DFT results

Compound; Symmetry; System; lab value; Functional; Remark; Result
orthorhombic LaAu; Pnma, orthorhombic; -; -; HSEsol; -; energy of formation -0.82 eV per atom
cubic SrCrAmNbO6; F-43m, cubic; -; -; r2SCAN+U; -; volume 12.3 Å³ per atom
Pb2MnPaS5; Cmc21; -; -; r2SCAN; -; "electrons per atom (filled shells, Pb 6s) 1.9; band centre from the valence band top (filled shells, Pb 6s) -8.45 eV; electrons per atom (filled shells, Pb 6p) 1.4; electrons per atom (filled shells, Mn 3d) 5.3; band centre from the valence band top (filled shells, Mn 3d) -3.75 eV; electrons per atom (filled shells, Pa 6d) 2.4"
orthorhombic La4Rh3Ga; Pmm2, orthorhombic; -; -; r2SCAN; -; "plasma frequency 3.02 eV; rms Fermi velocity 3.87 ×10⁵ m/s; resistivity times mean free path 22.3 ×10⁻¹⁶ Ω m²; lowest plasma frequency 2.26 eV; highest plasma frequency 3.34 eV; resistivity times mean free path along best axis 17.9 ×10⁻¹⁶ Ω m²"
hexagonal YPd2B; P6222, hexagonal; -; -; r2SCAN; metallic, and in good metals electrons carry most of the heat; "bulk over shear modulus 2.87; longitudinal sound speed 5.07 km/s; transverse sound speed 2.47 km/s; mean sound speed 2.78 km/s; Debye temperature 327 K; minimum lattice thermal conductivity 0.87 W/(m K)"
BaSr2MnCl8; P2/m; -; -; r2SCAN+U+rVV10 shifted to the HSE06 gap; -; "refractive index at long wavelengths 1.68; electronic permittivity 2.83; refractive index at 589 nm 1.70; birefringence at long wavelengths 0.028; birefringence at 589 nm 0.029; Abbe number 44"
La2PS; P4/mmm; -; -; r2SCAN+rVV10; -; states at the Fermi level 0.34 per eV per atom
orthorhombic Bi3B5O12; Pnma, orthorhombic; -; -; r2SCAN+rVV10 shifted to the HSE06 gap; -; "refractive index at 589 nm (along a) 1.95; refractive index at 589 nm (along b) 2.00; refractive index at 589 nm (along c) 2.02"
orthorhombic LiBiO3; Pccn, orthorhombic; -; -; r2SCAN; -; "energy above hull 0.0 meV/atom; cohesive energy 3.82 eV/atom; density 7.46 g/cm³; formation energy with spin-orbit coupling -1.248 eV/atom"
layered perovskite Li2SrTa2O7; I4/mmm, tetragonal; electrons as charge carriers; -; r2SCAN + SOC; -; "Seebeck coefficient at 900 K (doping 1e+18 per cm³) -618 μV/K; Seebeck coefficient at 900 K (doping 1e+19 per cm³) -420 μV/K; Seebeck coefficient at 900 K (doping 1e+20 per cm³) -227 μV/K; Seebeck coefficient at 900 K (doping 1e+21 per cm³) -63 μV/K"
orthorhombic Ir2B; Pnnm, orthorhombic; -; -; PET-OMAD-S (machine-learned potential); -; volume 12.2 Å³ per atom
silicon-nitrogen glass (42.9 at.% Si and 57.1 at.% N); -; Nb_Si, site-averaged; -; HSE06; "this method failed its lab check in oxides; a learned potential made the glass"; effective correlation energy U (charge 0) 0.83 eV
lithium gallosilicate bromide sodalite (Li4Ga3Si3O12Br); -; -; -; r2SCAN; -; "electron Frohlich coupling 2.11; electron polaron binding 149 meV; electron polaron mass 0.74 m_e; mean longitudinal polar phonon 68 meV"
hexagonal Ba2CuSi3; P6/mmm, hexagonal; (10-11) surface; -; r2SCAN+rVV10; -; work function 2.78 eV
tetragonal RbScO2; I-42d, tetragonal; -; -; LDA; -; mean electron mass 0.45 electron masses
HfAs2O7; P21/c; Co on Hf's site; -; r2SCAN with HSE06 band edges; further charges may be stable; "transition level above valence band (+1/0) 1.01 eV; transition level below conduction band (+1/0) 5.23 eV; transition level above valence band (0/-1) 2.20 eV; transition level below conduction band (0/-1) 4.05 eV; transition level above valence band (-1/-2) 3.72 eV; transition level below conduction band (-1/-2) 2.53 eV"
orthorhombic Ti4ZnBi; Cmmm, orthorhombic; -; -; r2SCAN; -; "shear modulus 33.3 GPa; Young's modulus 90.4 GPa; Poisson ratio 0.36; density 7.21 g/cm³; hydrostatic bulk modulus 104 GPa; universal anisotropy index 25"
Heusler Au2ZrIn; -; compare: mixture; volume = 19.05 Å³/atom (diffraction); LDA; -; "volume in LDA 18.48 Å³ per atom; formation energy in LDA -0.525 eV per atom"
β-MoB2; -; -; MoB2 (hexagonal, P6/mmm): formation enthalpy = -96.2 kJ/mol (298 K); SevenNet-l3i5 (machine-learned potential); -; energy of formation -0.46 eV per atom
rhombohedral Cd8S6SeTe; R3m, rhombohedral; -2% uniaxial strain parallel to [0001]; -; Stillinger-Weber (force field); -; "energy relative to the unstrained cell 3.259 meV/atom; uniaxial stress, positive in tension -1.989 GPa"
In2Te3; I41md; -; -; HSE06; -; "electronic permittivity 6.38; refractive index 2.53; birefringence 0.097; reflectance below the gap 0.187; electronic polarisability 31.0 Å³ per formula unit"
orthorhombic Sc6Mg2Co; Amm2, orthorhombic; -; -; r2SCAN; -; states at the Fermi level 0.86 per eV per atom
CrWO4; Cmmm; -; -; r2SCAN+U; -; "shear modulus 124 GPa; Young's modulus 318 GPa"
MgPdO3; R-3; -; -; AM05; doubtful: it includes the strain energy of another functional's geometry; energy of formation -1.27 eV per atom